DFT results

When magnesium at the aluminum position next to a lanthanum vacancy defect (MgAl–VLa) in rhombohedral AlLaO3 [R-3c] is calculated with HSE06 (remark: the host may rearrange around Mg_Al–v_La(0)), the binding energy Eb for neutral pair from neutral constituents (energy released on pairing) is 1.42 eV.

When AgCu2Hf3 [Cmm2] is calculated with PBEsol, the bulk modulus B0 is 137 GPa.

We ran r2SCAN on ZrO2 [Pnma] (evaluated at temperature T = 600 K) and found that its cubic anharmonicity of the forces at classical thermal amplitudes as a percentage of the harmonic term is 18, its four-phonon percentage of the total scattering rate of heat-carrying phonons is 6 and its percentage of lattice thermal conductivity from wave-like tunnelling is 8.

We ran r2SCAN+DMFT at 600 K with a fixed double counting on MnCoGa [P-3m1] (double counting: fixed, kelvin: 600) and found that its magnetic-ion share of the DMFT DOS at the gap edge where that share is smaller (0 if gapless or if a wide band sets the gap) is 0.00 %.

When AgMgY2 [Fm-3m] is calculated with r2SCAN, the heat of formation is -0.2 eV/atom.

We ran r2SCAN with HSE06 band edges on a nitrogen vacancy defect (VN) in ordered Ga0.75Al0.25N [Pm] (Wyckoff 1a (0.88, 0, 0.67), at the chemical potential limit that most favors the defect) (remark: further charges may be stable) and found that its formation energy (EF = Eg/2) is 1.44 eV.

We ran r2SCAN on ordered In0.25Ga0.75 [Fm-3m] and found that its σ_abs/V for a small spherical nanoparticle in water at λ = 400–700 nm is 1.7 μm²/μm³ and its σ_abs/V for a small spherical nanoparticle in water at λ = 700–1350 nm is 0.57 μm²/μm³.

When BiPdCe [F-43m] (evaluated at temperature T = 600 K) is calculated with r2SCAN+rVV10, the 50% thermal conductivity accumulation frequency at 100 nm grain size is 55 cm-1 and the 90% thermal conductivity accumulation frequency at 100 nm grain size is 93 cm-1.

We ran r2SCAN on ZrScCuSe4 [Imma] and found that its mean vibrational frequency is 151 cm-1, its Debye temperature ΘD based on the mean phonon frequency ⟨ω⟩ is 290 K, its width of the largest phonon bandgap is 0 cm-1, its vibrational zero-point energy is 28.1 meV atom⁻¹ and its specific heat at constant volume at 298 K is 0.322 J/(g K).

When beta-Li3PO4 [Pmn21] is calculated with r2SCAN, the calculated band-gap energy is 6.8 eV. When Li3PO4 (γ, Pnma) is measured, the band gap is 8.0 eV (single crystal).

We ran r2SCAN with HSE06 band edges on Ti on Ta's site in NaBa3TaO6 [R-3c] and found that its trap level Et − Ev (0/+1) is 1.03 eV, its donor ionization energy (0/+1) is 3.89 eV, its acceptor ionization energy (-1/0) is 1.18 eV and its trap depth Ec − Et (-1/0) is 3.74 eV.

We ran HSEsol on Nb2TaGe2 [P4/mbm] and found that its calculated band-gap energy is 0.0 eV.

We ran r2SCAN on Sr2SiO4 [Fddd] (remark: without LO-TO splitting) and found that its highest Γ-point phonon frequency is 902 cm-1.

We ran r2SCAN+U on CoCu2F6 [Cc] and found that its 44 component of the elastic stiffness tensor in Voigt notation is 17.5 GPa, its 55 component of the elastic stiffness tensor in Voigt notation is 36.3 GPa, its 66 component of the elastic stiffness tensor in Voigt notation is 36.9 GPa, its 15 component of the elastic stiffness tensor in Voigt notation is 36.7 GPa, its 25 component of the elastic stiffness tensor in Voigt notation is 17.6 GPa and its 35 component of the elastic stiffness tensor in Voigt notation is 17.3 GPa.

We ran r2SCAN on Nb4CS5 [C2/m] and found that its real part of the dielectric constant at a wavelength of 633 nm is 12 and its ε2 at 633 nm is 19.

When BeHgTe2 [Cm] is calculated with r2SCAN and r2SCAN+rVV10 (remark: signs depend on the cell's orientation), the r42 (ionic) is 5.50 pm/V, the r11 (ionic) is -2.64 pm/V, the r31 (ionic) is 1.74 pm/V, the r62 (ionic) is 1.56 pm/V, the r23 (ionic) is 0.14 pm/V and the r21 (ionic) is 1.16 pm/V.

We ran r2SCAN+rVV10 on Ba3Se2S [C2/c] (at 300 K) and found that its median heat-carrier MFP is 42 nm, its median vg (heat carriers) is 1.8 km/s and its median heat-carrier lifetime is 20 ps.

We ran r2SCAN on IrNbTaHf [F-43m] and found that its calculated band-gap energy is 0.0 eV.

We ran r2SCAN on RhLa4Si [C2/c] and found that its interband part of Im ε(ω) at a photon energy of 3 eV is 13 and its interband part of Im ε(ω) at a photon energy of 5 eV is 6.9.

We ran r2SCAN on the (0001) surface plane of Sn2HgCa6Te9 [P-31m] and found that its γ_surf is 0.2 J/m^2.

When RhRuMgSi [F-43m] is calculated with r2SCAN, the ⟨q_Bader⟩(Mg) is 1.61 e, the ⟨q_Bader⟩(Ru) is -0.97 e, the ⟨q_Bader⟩(Rh) is -1.08 e and the ⟨q_Bader⟩(Si) is 0.44 e.

When C36H30As2N2O4Pd [P-1] is calculated with r2SCAN+rVV10, the N-site Vzz is -6.77 ×10²¹ V/m², the N quadrupolar asymmetry parameter ηQ is 0.27, the N quadrupolar coupling magnitude is 3.34 MHz, the highest-frequency N NQR line is 2.73 MHz, the As-site Vzz is -13.7 ×10²¹ V/m² and the As quadrupolar asymmetry parameter ηQ is 0.07.

We ran r2SCAN+rVV10 on Cu2CdSnTe4 [I-42m] and found that its calculated smallest valence-to-conduction band separation at the same k-point is 0.19 eV and its calculated Eg^SOC is 0.00 eV.

When LaSF [Pnma] is calculated with r2SCAN, the V/N is 23 Å³ per atom. In the lab, LaSF (P4/nmm) shows a volume of 18.96 Å³/atom (diffraction).